Calculated properties

hexagonal AlTeBr (P6<sub>3</sub>mc, hexagonal) by r2SCAN+rVV10 -> mean atomic volume 32.5 Å³ per atom
trigonal Rb<sub>2</sub>ZrF<sub>6</sub> (P-3m1, trigonal) by r2SCAN -> mean atomic volume 17.2 Å³ per atom; vs expt.: volume 17.60 Å³/atom (diffraction)